r2SCAN meta-GGA gives olivine-type CaYGaO4 (Pnma) (at 300 K) a cubic force at classical thermal amplitudes (% of harmonic) of 17, a percent of heat-carrying phonon scattering due to four-phonon processes of 3 and a coherences' conductivity κC as a percentage of total lattice thermal conductivity of 5.
r2SCAN+rVV10 gives tetragonal K3BeCl5 (I4/mcm) a density-of-states mass of conduction electrons of 0.42 m_0, a conduction band effective density of states Nc at room temperature of 6.9e+18 cm^-3, an energy separation to the next conduction band of 1.47 eV, a hole effective mass of 2.8 m_0, a mh* (DOS) of 2.7 m_0 and an effective density of states at the valence band edge at room temperature of 1.1e+20 cm^-3.
r2SCAN meta-GGA gives monoclinic Y3Rh4Ga2 (C2/m) a heat of formation of -0.86 eV per atom.
r2SCAN meta-GGA gives cubic RbNaS (F-43m) (remark: doubtful) an orientationally averaged effective hole mass (harmonic average) of 2.732 m_0.
r2SCAN+rVV10 gives hexagonal Ba2PdCuBi2 (P-6m2) an average Bader charge of Ba of 1.30 e, an average Bader charge of Pd of -0.74 e, an average Bader charge of Cu of -0.25 e and an average Bader charge of Bi of -0.81 e.
HSE06 hybrid DFT gives monoclinic PtP2S6 (C2) a calculated band-gap energy of 1.91 eV.
HSE06 hybrid DFT gives La2(SeO3)3 (Cc) a calculated band-gap energy of 5.49 eV.
rMS-RPBEl predicts that rhombohedral In5N3Sb2 (R-3m) (remark: doubtful: it includes the strain energy of another functional's geometry) has a heat of formation of 0.35 eV per atom.
AFQMC on cohesion (with the RPA's size correction) gives trigonal calcium nitride (P-3m1) a cohesive energy from auxiliary-field quantum Monte Carlo of 3.763 eV per atom and a relative correlation contribution to the cohesive energy of 51 %.
r2SCAN+rVV10 gives Rb2CuCl3 (Pnma) (remark: without LO-TO splitting) an ω_max(Γ) of 234 1/cm.
PET-MAD-S 1.6 (machine-learned potential) gives RbLiGeF6 (P312) a V/N of 15.4 Å³ per atom.
HSE06 hybrid DFT gives Ba2CrHfO6 (I4/mmm) a size of the largest magnetic moment inside any chromium atomic sphere of 1.71 μB.
BLYP predicts that Ruddlesden-Popper Ba2ZrS4 has a unit-cell parameter a of 5.073 Å and a lattice parameter c of 16.081 Å. Measurements on Ba2ZrS4 (I4/mmm) find a = 4.854, c = 15.911 Å (single crystal, 100 K, single-crystal X-ray diffraction).
DFT-LDA gives TaWS3Se (P3m1) a heat of formation of -0.99 eV per atom.
r2SCAN+rVV10 predicts that trigonal ordered CdTe0.8Se0.2 (P3m1) has a bulk modulus K of 44 GPa.
r2SCAN+rVV10 gives hexagonal BN (0001) on top of YNiBi (110) an interfacial work of separation of 0.386 J m-2, a shortest interatomic distance across the interface of 3.02 Å and an interfacial dipole energy of -0.901 eV.
HSE06 hybrid DFT predicts that tetragonal LaPt3Ge (P4mm) has a bulk modulus K of 137 GPa.
r2SCAN meta-GGA predicts that benitoite-type BaSi4O9 has an ε∞ of 2.75, an ionic dielectric constant ε_ion of 5.11, a refractive index (RI) of 1.66, a Δn of 0.025, a below-bandgap Fresnel reflectance of 0.061 and an electronic dipole polarizability of 15.2 Å³ per formula unit.
r2SCAN meta-GGA gives monoclinic IrMoO6 (P21/c) a DOS at the Fermi level of 0.15 per eV per atom.
r2SCAN+rVV10 predicts that Bi2SiO5 (100) on top of Ta3N5 (110) has an interfacial work of separation of 1.86 J m-2, a shortest interatomic distance across the interface of 2.03 Å and an interfacial dipole energy of -0.750 eV.
r2SCAN meta-GGA predicts that orthorhombic Ni6AlB2 (Immm) has a hyperbolic window width of 0.00 eV and a mean imaginary dielectric constant ε₂ due to interband transitions at wavelengths of 800 to 2500 nm of 51.
r2SCAN meta-GGA gives monoclinic lithium trititanate (P21/m) (remark: without LO-TO splitting) an ω_max(Γ) of 908 1/cm.
r2SCAN meta-GGA gives rhombohedral Cs4SrMg3F12 (R-3m) an energy spacing of the two uppermost valence bands of 0.04 eV.
r2SCAN+U predicts that monoclinic Na2CaUO4 (P2/m) has a heat of formation of -2.83 eV per atom.
r2SCAN+rVV10 with HSE06 band edges predicts that a substitutional bromine impurity at the sulfur site in monoclinic NbS4 (C2/c) (8f site at (0.01, 0.15, 0.02), most favorable growth conditions for the defect) (remark: further charges may be stable) has a midgap formation energy of 1.14 eV.
r2SCAN meta-GGA gives Sn5Bi (P6/mmm) a bulk modulus K of 52 GPa.
r2SCAN meta-GGA gives tetragonal Ca2Ag4ZnAl3 (P-4m2) an occupation n_4d per Ag atom of 9.8, an Ag 4d-band center vs. EF (occupied states) of -5.52 eV, an occupation n_3d per Zn atom of 10, a Zn 3d-band center vs. EF (occupied states) of -7.49 eV, an occupation n_3p per Al atom of 2.8 and an Al 3p-band center vs. EF (occupied states) of -2.42 eV.
r2SCAN + SOC predicts that n-type conduction in monoclinic CaTe2F10 (C2/c) has a peak thermoelectric power factor per relaxation time at room temperature of 8.3 ×10¹⁰ W/(m K² s), a peak thermoelectric power factor per relaxation time at 600 K of 11 ×10¹⁰ W/(m K² s) and a peak thermoelectric power factor per relaxation time at 900 K of 11 ×10¹⁰ W/(m K² s).
r2SCAN meta-GGA gives LaPd3Zn2 (P6/mmm) (remark: metallic, and in good metals electrons carry most of the heat) a Pugh's ratio B/G of 2.37, a longitudinal wave velocity of 4.58 km s⁻¹, a transverse elastic wave velocity vt of 2.38 km s⁻¹, an average sound speed v_avg of 2.66 km s⁻¹, a Debye temperature (ΘD) of 303 K and an amorphous limit of the lattice thermal conductivity of 0.76 W/(m K).
r2SCAN meta-GGA predicts that orthorhombic ScTiNi (Pnma) has an occupation n_3d per Sc atom of 1.9, a Sc 3d-band center vs. EF (occupied states) of -1.68 eV, an occupation n_3d per Ti atom of 3.0, a Ti 3d-band center vs. EF (occupied states) of -1.65 eV, an occupation n_3d per Ni atom of 8.8 and a Ni 3d-band center vs. EF (occupied states) of -2.53 eV.
r2SCAN meta-GGA gives orthorhombic V12IrGa3 (Pmmm) an occupation n_3d per V atom of 4.0, a V 3d-band center vs. EF (occupied states) of -1.57 eV, an occupation n_5d per Ir atom of 7.8, an Ir 5d-band center vs. EF (occupied states) of -4.07 eV, an occupation n_4s per Ga atom of 1.2 and a Ga 4s-band center vs. EF (occupied states) of -7.32 eV.
r2SCAN meta-GGA predicts that rhombohedral ordered Ba0.5Ca0.5RuO4 (R-3) has a largest local spin magnetic moment μ_spin of 0.920 μB.